[r2SCAN meta-GGA] Rb2K2RuO4 (C2/m): mass per unit volume = 3.81 g/cc, crystal binding energy relative to isolated atoms = 3.69 eV/atom
[PBE+D3(BJ)] ordered Hf0.5Zr0.5Se2 (#11), sheet, 2-layer stack: cleaving energy = 0.48 J m⁻²
[HSE06 hybrid DFT] beta-LiAlSiO4 (#181): computed electronic band gap = 6.65 eV
[DFT (PBEsol)] Hg3 S4 Tl2 (#156): formation energy from the elements = -0.20 eV/atom
[r2SCAN meta-GGA] Bi2 O7 Pd2 (#227): mass per unit volume = 8.81 g/cc, crystal binding energy relative to isolated atoms = 3.84 eV/atom
[PET-OMAD-S (machine-learned potential)] Li1 Pt5 (#191): lowest optical phonon frequency at Γ (imaginary shown as negative) = -76.85 cm-1
[r2SCAN meta-GGA] F1 Hf1 N1 (#9): formation energy from the elements = -2.66 eV/atom
[HSE06 hybrid DFT] M-YTaO4 (C2/c): computed smallest direct gap = 5.91 eV, mass per unit volume = 7.56 g/cc, formation energy with respect to competing phases = 6 meV per atom; vs lab value: optical gap 5.0 eV (single crystal, absorption edge from Tauc plots of polarized transmittance); YTaO4 (phase not stated): density 7.5 g/cm³ (Nb-activated phosphor)
[DFT (PBE)] TiBe2 (P6/mmm): net spin moment = 0.00 μB/atom
[r2SCAN+rVV10] Cd1 Cs2 I5 Rb1 (#140): mass per unit volume = 4.41 g/cc, formation energy with respect to competing phases = 19 meV per atom, crystal binding energy relative to isolated atoms = 2.64 eV/atom
[r2SCAN meta-GGA] Ga1 Li1 Mg1 (#62): mass per unit volume = 3.20 g/cc, formation energy with respect to competing phases = 33 meV per atom, crystal binding energy relative to isolated atoms = 2.27 eV/atom, DOS at E_F = 0.21 per eV per atom
[r2SCAN meta-GGA] Co1 Cu1 F6 Na2 (#14): mass per unit volume = 4.14 g/cc, formation energy with respect to competing phases = 13 meV per atom
[r2SCAN+D4] AlPBr5Cl3 (R3): mass per unit volume = 2.74 g/cc, formation energy with respect to competing phases = 33 meV per atom
[r2SCAN meta-GGA] Al1 K1 Mo2 O8 (#164): formation energy from the elements = -2.44 eV/atom
[r2SCAN meta-GGA] Heusler ScPd2In (Fm-3m): mass per unit volume = 8.88 g/cc, crystal binding energy relative to isolated atoms = 4.54 eV/atom, DOS at E_F = 0.48 per eV per atom
[r2SCAN+rVV10] Al1 Cs1 O6 Ti2 (#2): K_0 = 86 GPa